Simulation summary

Q: What does HSE06 + spin-orbit coupling give for mobile holes (h⁺) in monoclinic Zn₂Sn₂AsP₃ [#5]?
A: The S at carrier concentration 1e+18 cm⁻³ and T = 900 K is 651 μV/K, the S at carrier concentration 1e+19 cm⁻³ and T = 900 K is 454 μV/K, the S at carrier concentration 1e+20 cm⁻³ and T = 900 K is 264 μV/K and the S at carrier concentration 1e+21 cm⁻³ and T = 900 K is 107 μV/K.

Q: What does HSE06+BSE give for hexagonal strontium nickelate (uniaxial strain ∥ [1-100]: +3%)?
A: The first bright exciton energy EX is 2.772 eV.

Task: estimate the r2SCAN result for cubic Ba₄CaNb₃O₁₂ [#229].
Answer: plasma frequency 1.74 eV, root mean square (RMS) electron velocity on the Fermi surface 2.61 ×10⁵ m/s, interconnect figure of merit ρλ 43.8 ×10⁻¹⁶ Ω m² and spin polarisation of the current 81 %

Q: What does HSE06 give for TaTiSi [P-62m] (on the lattice of ZrTiSi)?
A: The theoretical Eg is 0.00 eV.

Task: estimate the r²SCAN+rVV10 shifted to the HSE06 gap result for monoclinic C₁₃H₉N₃O₂ [#4].
Answer: refractive index at 589 nm for light polarized along b 1.66, refractive index n at 31° from [100] (λ = 589 nm) 2.04 and refractive index at 589 nm at 44° to the c axis 2.22

Task: estimate the r2SCAN result for Na3MoO4Cl [P4/nmm] (remark: without LO-TO splitting).
Answer: highest-frequency Γ mode without LO–TO splitting 913 cm^-1

Q: What does PBEsol give for KLi2Bi [Pmmn]?
A: The min. optical phonon freq. at Γ (imag. as negative) is 54.36 cm^-1, the lattice thermal conductivity (κxx + κyy + κzz)/3 at 300 K is 1.692 W/mK and the isotopically pure lattice thermal conductivity κ_pure at 300 K, averaged over x, y and z is 1.703 W/mK.

Q: What does r²SCAN with HSE06 band edges give for a Sb-on-Sn substitution (SbSn) in monoclinic BaSn₂O₃ [#15] (remark: further charges may be stable)?
A: The (+1/0) level relative to the valence band maximum is 1.20 eV and the (+1/0) level's depth below the conduction band minimum is 0.53 eV.

As measured, Y2O3 (Ia-3) has a volume of 15.07 Å³/atom (298 K, diffraction).
Q: What does r2SCAN give for orthorhombic Y₂O₃ (yttrium oxide) [#61]?
A: The volume per atom is 14.3 A^3/atom.

Task: estimate the r2SCAN result for orthorhombic NiCu₂Au [#47].
Answer: unscreened intraband plasma energy 5.83 eV, smallest eigenvalue of the unscreened plasma frequency tensor 5.54 eV, localized surface plasmon resonance quality factor −ε1/ε2 at 633 nm 0.62, opaque-surface solar absorptance α_sol 33 %, luminous transmittance of a 10 nm thick film 26 % and width of the photon-energy range with hyperbolic dispersion 0.00 eV

Task: estimate the r2SCAN result for orthorhombic Pr₂Zn₅Pb [#63].
Answer: volume-normalised absorption cross-section of a small spherical particle in water over 400–700 nm 12 μm²/μm³ and volume-normalised absorption cross-section of a small spherical particle in water over 700–1350 nm 5.2 μm²/μm³

Q: What does r²SCAN+U give for an orthorhombic FeAlF₅(110) slab [#71] (a half-occupied layer of F termination above F and FeAlF₂)?
A: The sphere-integrated magnetisation of the outermost iron atoms is 3.45 Bohr magnetons.